{"compound": "ordered Mg0.5Cd0.5GeAs2", "space_group": "I-4, no. 82", "system": "positive charge carriers (holes)", "method": "r²SCAN with spin–orbit coupling", "remark": "The undoped crystal's own electrons and holes change the coefficient by 10 μV/K or more up to 10¹⁸ per cm³ at 900 K, and the second set's often at heavier doping and lower temperature too. Those values hang on the gap, and on giving electrons and holes the same relaxation time. r2SCAN usually makes a gap too narrow. HSE06 gives these bands a gap of 1.10 eV", "Seebeck coefficient at 600 K (doping 1e+18 per cm³) [μV/K]": 556, "Seebeck coefficient at 600 K (doping 1e+19 per cm³) [μV/K]": 364, "Seebeck coefficient at 600 K (doping 1e+20 per cm³) [μV/K]": 201, "Seebeck coefficient at 600 K (doping 1e+21 per cm³) [μV/K]": 86}
{"compound": "VMoTe4", "space_group": "P-6m2, no. 187", "method": "r²SCAN+rVV10", "hole mass (in the ab plane) [m_e]": 1.8, "hole mass (along c) [m_e]": 1.3}
{"compound": "SrCd2P2", "space_group": "P-3m1, no. 164", "method": "hybrid DFT (HSE06)", "calculated band gap [eV]": 1.48, "expt.": "band gap = 1.29 eV (a direct gap, at 298 K, by photoluminescence, on a powder)"}
{"compound": "KBiP2S6", "space_group": "P21", "method": "DFT (r2SCAN)", "highest polar longitudinal frequency [cm-1]": 678}
{"compound": "orthorhombic barium carbonate", "space_group": "Pnma, no. 62", "method": "DFT (r2SCAN)", "rms displacement at 298 K (O, a) [Å]": 0.142, "rms displacement at 298 K (O, b) [Å]": 0.104, "rms displacement at 298 K (O, c) [Å]": 0.110}
{"compound": "Ni6Pd2Pt", "space_group": "P4_2/mnm, no. 136", "method": "DFT (r2SCAN)", "nearest neighbours (Ni–Ni) [Å]": 2.43, "nearest neighbours (Ni–Pd) [Å]": 2.53, "nearest neighbours (Ni–Pt) [Å]": 2.59}
{"compound": "Ta2CrRu5B2", "space_group": "P4/mbm", "method": "r²SCAN with spin–orbit coupling", "spin magnetisation [T]": 0.16}
{"compound": "Cr2NbO6", "space_group": "P21", "method": "r²SCAN+U", "volume [Å³ per atom]": 10.6}
{"compound": "orthorhombic Sb2Se3", "space_group": "Pnma", "method": "r²SCAN+rVV10", "lowest optical phonon at the zone centre (negative if imaginary) [cm⁻¹]": 17.95}
{"compound": "CaCoS2O8", "space_group": "C2/m, no. 12", "system": "uniaxial [100] strain of +0.5%", "method": "DFT (r2SCAN)", "volume [Å³ per atom]": 12.3}
{"compound": "IrCo5Pt2", "space_group": "Amm2, no. 38", "method": "DFT (r2SCAN)", "density [g/cm³]": 14.46, "mean distance to the nearest neighbour [Å]": 2.514, "lattice constant a [Å]": 4.188, "lattice constant b [Å]": 5.341, "lattice constant c [Å]": 9.004, "mean distance from the Pt site to its 12 nearest neighbours [Å]": 2.636}
{"compound": "4H-SiC–amorphous Hf0.8Ga0.2O1.9 interface", "method": "DFT (r2SCAN)", "remark": "a learned potential made the glass", "insulator density [g/cm³]": 8.430, "insulator's optical permittivity": 4.051}
{"compound": "Au5Al3", "space_group": "P4/mmm", "method": "DFT (r2SCAN)", "volume [Å³ per atom]": 16.4}
{"compound": "CsAuTeSe2", "space_group": "C2/c, no. 15", "system": "(001) slab, film thickness 10.9 Å", "method": "DFT-PBEsol", "surface electron affinity [eV]": 3.58}
{"compound": "TaRuPtCu", "space_group": "F-43m, no. 216", "method": "DFT (r2SCAN)", "colour CIELAB (L*)": 76, "colour CIELAB (a*)": 1, "colour CIELAB (b*)": -6, "colour CIELAB (C*)": 6}
{"compound": "TaCuSn2", "space_group": "P4/nmm", "method": "DFT (r2SCAN)", "permittivity at 633 nm (ε1)": 12, "permittivity at 633 nm (ε2)": 28}
{"compound": "Sr4ZnGa3", "space_group": "Imm2, no. 44", "method": "DFT (r2SCAN)", "elastic constant (C11) [GPa]": 49.2, "elastic constant (C12) [GPa]": 24.4, "elastic constant (C13) [GPa]": 22.1, "elastic constant (C22) [GPa]": 48.8, "elastic constant (C23) [GPa]": 24.6, "elastic constant (C33) [GPa]": 32.0}
{"compound": "C16H24Cl4N2Pd", "space_group": "C2", "method": "r²SCAN+rVV10", "electron density of states mass [m_e]": 8.2, "effective density of conduction states at 300 K [per cm³]": 5.9e+20, "distance to the next conduction band [eV]": 1.62, "hole mass [m_e]": 8.3, "hole density of states mass [m_e]": 16, "effective density of valence states at 300 K [per cm³]": 1.5e+21}
{"compound": "La9InSn2", "space_group": "P4/mmm, no. 123", "method": "DFT (r2SCAN)", "magnetisation [T]": 0.065, "spin polarisation at Fermi level [%]": 4}
{"compound": "LiScIrSb", "space_group": "F-43m, no. 216", "method": "hybrid DFT (HSE06)", "calculated band gap [eV]": 1.39}
{"compound": "Al3B2As5", "space_group": "Imm2", "method": "hybrid DFT (HSE06)", "calculated band gap [eV]": 1.40}
{"compound": "monoclinic Cu2GeS3", "space_group": "Cc", "method": "HSE06 with spin–orbit coupling", "undoped carriers of each sign (600 K) [per cm³]": 2.9e+14, "undoped carriers of each sign (900 K) [per cm³]": 3.8e+16}
{"compound": "Ba2La7As3Se4S2", "space_group": "I4/mmm", "method": "DFT (r2SCAN)", "volume [Å³ per atom]": 29.7}
{"compound": "YCuSi", "space_group": "P4/nmm, no. 129", "method": "PET-OMat-S (machine-learned potential)", "formation energy [eV per atom]": -0.64}
{"compound": "Pd2F5", "space_group": "C2/c, no. 15", "method": "DFT (r2SCAN)", "cohesive energy [eV/atom]": 3.20, "density [g/cm³]": 5.53}
{"compound": "ErLi2Au3", "space_group": "P4/mmm, no. 123", "system": "at the lattice parameters of LaLi2Au3", "method": "DFT (r2SCAN)", "density of states within about 0.2 eV of the Fermi level [states/eV per atom]": 1.032, "spin polarisation near the Fermi level [%]": -68.83, "largest spin moment on one atom [μB]": 2.511}
{"compound": "YPt2Si", "space_group": "Cmcm, no. 63", "method": "DFT (r2SCAN)", "states at the Fermi level [per eV per atom]": 0.29}
{"compound": "amorphous O66.67Hf33.33", "system": "S_Hf center, average over sites", "method": "hybrid DFT (HSE06)", "remark": "this method failed its lab check; a learned potential made the glass", "transition level above valence band (+2/0) [eV]": 2.53, "transition level below conduction band (+2/0) [eV]": 3.08}
{"compound": "4H-SiC–amorphous Sc0.6Ge0.4O1.24N0.31 interface", "method": "dielectric-dependent PBE0", "remark": "a learned potential made the glass", "calculated insulator gap [eV]": 4.722}
{"compound": "CsMo3As3", "space_group": "P6_3/m, no. 176", "method": "DFT (r2SCAN)", "volume [Å³ per atom]": 26.8}
{"compound": "Cu2HgSiSe4", "space_group": "I-42m", "method": "r²SCAN with spin–orbit coupling", "valence split off energy [eV]": 0.11, "valence spin splitting [meV]": 2, "valence spin splitting coefficient α [eV Å]": 0.18, "conduction spin splitting [meV]": 0.00, "conduction spin splitting coefficient α [eV Å]": 0.22}
{"compound": "ThPuO4", "space_group": "R-3m", "method": "r²SCAN+U", "nearest neighbours (Pu–O) [Å]": 2.36, "nearest neighbours (Th–O) [Å]": 2.39}